- Co2B (C16 (CuAl2 type), I4/mcm, Z = 4): volume of the conventional unit cell (measured) 106 Å³
- ZrCr2 (Fd-3m, Z = 8, diffraction): volume of the conventional unit cell (measured) 375.6 Å³
- C10H8AgN3O2 (P2/c, 48 atoms per cell, 220 K, diffraction): volume of the conventional unit cell (measured) 496.9 Å³
- Ta3Sb (Pm-3n, 8 atoms per cell, diffraction): volume of the conventional unit cell (measured) 145.9 Å³
- Nb3FeS6 (P6322, Z = 2, diffraction): volume of the conventional unit cell (measured) 350.7 Å³
- Al2ZnO4 (Fd-3m, 56 atoms per cell, diffraction): volume of the conventional unit cell (measured) 529.7 Å³
- CeGa6 (PuGa6 type, P4/nbm, Z = 2, X-ray diffraction): volume of the conventional unit cell (measured) 281 Å³
- NaCl (rocksalt (B1), Fm-3m, Z = 4, possibly corrected for zero-point motion): volume of the conventional unit cell (measured) 175.6 Å³
- LaBN2 (P-1, Z = 6, diffraction): volume of the conventional unit cell (measured) 303.5 Å³
- Gd6FeBi2 (P-62m, Z = 1, 170 K, diffraction): volume of the conventional unit cell (measured) 255.8 Å³
- Si4Mo2P4O23 (P-1, Z = 1, diffraction): volume of the conventional unit cell (measured) 453.2 Å³
- La3WCl3O6 (P63/m, Z = 2, 293 K, diffraction): volume of the conventional unit cell (measured) 415.6 Å³